DFT results

* CaGeO6Se (No. 149): DFT (r2SCAN) formation energy per atom -1.73 eV/atom
* CuGa2Zr6 (No. 189): DFT (r2SCAN) ρλ along the worst axis 27.7 ×10⁻¹⁶ Ω m²
* BiPd8Sn2 (No. 12), Sn-119 Mossbauer data: DFT (r2SCAN) tin isomer shift referenced to SnO2 or CaSnO3 1.57 mm/s, quadrupole splitting ΔE_Q of Sn -0.82 mm/s, electric field gradient (EFG) V_zz at tin nuclei 9.12 ×10²¹ V/m², η of the EFG at Sn 0.74
* α-Cd3P2 (No. 137): DFT (r2SCAN) formation energy per atom -0.15 eV/atom [measured: formation enthalpy -27.4 kcal/mol (298 K)]
* NaRbSb2Zn2 (No. 164): hybrid DFT (HSE06) calculated minimum vertical gap between the valence and conduction bands 1.43 eV, calculated E_gap with SO coupling 1.21 eV, calculated spin-orbit-corrected direct band-gap energy 1.21 eV
* LaAg2BiS4 (P2/m), holes: HSE06 with spin–orbit coupling 300 K Seebeck coefficient when doped to 1e+18 carriers per cubic centimeter 441 μV/K, 300 K Seebeck coefficient when doped to 1e+19 carriers per cubic centimeter 262 μV/K, 300 K Seebeck coefficient when doped to 1e+20 carriers per cubic centimeter 152 μV/K, 300 K Seebeck coefficient when doped to 1e+21 carriers per cubic centimeter 39 μV/K
* CdCsRbSn (No. 11): DFT (r2SCAN) effective mass of holes at an angle of 13° to [10−1] 1.4 m₀, hole eff. mass (b direction) 2.9 m₀, effective mass of holes at an angle of 18° to [101] 3.1 m₀
* C12H10N6 (No. 2): r2SCAN+rVV10 formation energy relative to the convex hull 268 meV/atom, atomization energy per atom 5.08 eV/atom, density 1.52 g/cm³
* Si (111) covered by CeO2 (111): r2SCAN+rVV10 minimum atom–atom distance between film and substrate 1.66 Å
* B2 AlNi: DFT (PBE) formation energy per atom -0.65 eV/atom [measured: formation enthalpy -117.6 kJ/mol (298 K)]
* AlNi2Si (No. 194): DFT (r2SCAN) electron–phonon mass-enhancement parameter λ 0.18, relative contribution of the three lowest phonon branches to λ 16 %, T_c 0.00 K, anisotropic superconducting transition temperature 0.00 K, γ (with electron-phonon mass enhancement) 2.9 mJ/(K² mol of formula units), spin-summed Fermi-level DOS 0.26 per eV per atom
* Ga3N5Sr3 (No. 2): DFT (r2SCAN) electron polaron coupling constant α 0.957, electron polaron binding energy 51 meV, polaron effective mass m*_p (electron) 0.27 m₀, Frohlich coupling strength for holes 2.36, h⁺ polaron binding energy 127 meV, ⟨ħω_LO⟩ 53 meV
* BaScSn (No. 129): MACE-MPA-0 (machine-learned potential) (remark: without LO-TO splitting) top zone-centre optical mode 161 cm-1
* Fe7O12Zn2 (No. 44): r2SCAN+U density 5.21 g/cm³, decomposition energy (negative if stable) 6 meV/atom
* Fm-3m Ag(111) on Fm-3m CeO2(111): r2SCAN+rVV10 (remark: this method failed a lab check: work of separation) W_sep 0.898 J/m²
* Bi4Cd3MgNb4 (No. 38): DFT (r2SCAN) cell volume per atom 23.1 Å^3/atom
* Au5Y (No. 189): DFT (r2SCAN) Fermi-level density of states g(E_F) in the presence of SOC 0.42 per eV per atom
* Cu3P2Rb3 (No. 166): r2SCAN+rVV10 shifted to the HSE06 gap n_o(589 nm) 3.15, refractive index for 589 nm light polarised parallel to the c-axis 2.70
* F4NiSn (No. 2): r2SCAN+U formation energy per atom -2.34 eV/atom
* Li4S8TbY3 (No. 166): DFT (r2SCAN) formation energy relative to the convex hull 0.0 meV/atom, density 3.60 g/cm³
* double perovskite Cl6Cs2FeNa (No. 225): revPBE cell volume per atom 31.5 Å^3/atom [measured: volume 27.64 Å³/atom (300 K, diffraction)]
* BaGe4Rh2S6 (No. 61), missing Ba atom (VBa), at the defect's most favorable μ limit: r2SCAN with HSE06 band edges (remark: further charges may be stable) energy of defect formation with the Fermi level at the gap centre 0.83 eV
* Br6NaTcTl (No. 163): r2SCAN+rVV10 shifted to the HSE06 gap zero-frequency electronic refractive index 2.18, ε_inf 4.76, refractive index at 589 nm 2.54, double refraction at long wavelengths 0.029, optical anisotropy Δn (589 nm) 0.076, direct absorption onset at α = 1 μm⁻¹ 2.21 eV
* LaFe2B2 (I4/mmm): DFT (r2SCAN) Drude plasma frequency 2.74 eV, root-mean-square Fermi velocity 3.02 ×10⁵ m/s, ρ_0λ product 20.4 ×10⁻¹⁶ Ω m², smallest principal plasma frequency 2.43 eV, maximum plasma energy ħω_p 2.89 eV, resistivity scaling figure of merit ρλ for the best axis 17.9 ×10⁻¹⁶ Ω m²
* Nb2PdTe6 (No. 12): r2SCAN+rVV10 elastic tensor component C46 -6.5 GPa
* Ag2CaO6Se2 (No. 12): DFT (r2SCAN) cell volume per atom 14.4 Å^3/atom
* Mg3MnH7 (P63/mmc), (21-30) surface, ending in half a plane of H over 2 H (out of Mg2H3), Mg2H (out of Mg2H3), half a plane of H and Mg2Mn2, from the bulk band edges: DFT (r2SCAN) surface ionization potential 4.18 eV
* InO8Pd6 (No. 225): DFT (r2SCAN) magnetic moment 0.00 μB/atom
* AgNa4 (No. 88): DFT (r2SCAN) cell volume per atom 32.2 Å^3/atom
* AlHfNiPd (No. 186): DFT (r2SCAN) unscreened Drude plasma frequency ħω_p 4.52 eV, smallest principal value of unscreened ħω_p 3.55 eV, lowest plasmon frequency 14.28 eV, solar absorptance at zero transmittance 48 %, light transmittance τ_v of a 10 nm layer 36 %, width of the photon-energy range with hyperbolic dispersion 0.00 eV
* BaSr2Zn (No. 99), neutral missing Zn atom (VZn), simulation box of 32 atoms: hybrid DFT (HSE06) mean density of states in a window of roughly ±0.4 eV centred on E_F 0.916 states/eV per atom
* Cd3Hg2S3Se2 (No. 44): TM (remark: doubtful: it includes the strain energy of another functional's geometry) formation energy per atom -0.38 eV/atom